Computed values

Formula & Symmetry & Method & Result & lab value \\
\hline
Ba$_{3}$CaF$_{8}$ & I4/mmm & r²SCAN shifted to the HSE06 gap & long-wavelength limit of the optical refractive index n$_{∞}$ 1.50; high-frequency dielectric constant 2.25; 589 nm refractive index 1.51; static electronic birefringence 0.000; birefringence (λ = 589 nm) 0.000; V-number 94 & - \\
Ni2MnGeO6 & R3 & r²SCAN+U shifted to the HSE06 gap & long-wavelength limit of the optical refractive index n$_{∞}$ 2.41; high-frequency dielectric constant 5.82; 589 nm refractive index 2.62; static electronic birefringence 0.012; birefringence (λ = 589 nm) 0.034; direct absorption onset at α = 1 μm⁻¹ 2.80 eV & - \\
LiCaAlH$_{6}$ & P$\bar{3}$1c & r²SCAN shifted to the HSE06 gap & long-wavelength limit of the optical refractive index n$_{∞}$ 1.85; high-frequency dielectric constant 3.41; 589 nm refractive index 1.90; static electronic birefringence 0.015; birefringence (λ = 589 nm) 0.019; V-number 23 & - \\
TlBiMn2O6 & R3 & r²SCAN+U shifted to the HSE06 gap & long-wavelength limit of the optical refractive index n$_{∞}$ 3.59; high-frequency dielectric constant 12.9; 589 nm refractive index 1.50; static electronic birefringence 0.147; birefringence (λ = 589 nm) 0.225; direct absorption onset at α = 1 μm⁻¹ 1.07 eV & - \\
Ca2(C2O4)Cl2·2H2O & C2/m & r²SCAN shifted to the HSE06 gap & long-wavelength limit of the optical refractive index n$_{∞}$ 1.67; high-frequency dielectric constant 2.79; 589 nm refractive index 1.69; static electronic birefringence 0.169; birefringence (λ = 589 nm) 0.178; V-number 52 & refractive index = 1.725 (at 589 nm, greatest principal value, optical mineralogy) \\
BiAuO2 & C2/m & r²SCAN shifted to the HSE06 gap & long-wavelength limit of the optical refractive index n$_{∞}$ 2.45; high-frequency dielectric constant 5.99; 589 nm refractive index 2.61; static electronic birefringence 0.133; birefringence (λ = 589 nm) 0.183; direct absorption onset at α = 1 μm⁻¹ 2.71 eV & - \\
C$_{8}$H$_{8}$BrClO & P2$_{1}$/c & r²SCAN+rVV10 shifted to the HSE06 gap & long-wavelength limit of the optical refractive index n$_{∞}$ 1.75; high-frequency dielectric constant 3.07; 589 nm refractive index 1.79; static electronic birefringence 0.251; birefringence (λ = 589 nm) 0.277; V-number 28 & - \\
Cs$_{2}$Rb$_{3}$KH$_{6}$ & C2/m & r²SCAN+rVV10 shifted to the HSE06 gap & long-wavelength limit of the optical refractive index n$_{∞}$ 1.65; high-frequency dielectric constant 2.72; 589 nm refractive index 1.70; static electronic birefringence 0.002; birefringence (λ = 589 nm) 0.002; V-number 16 & - \\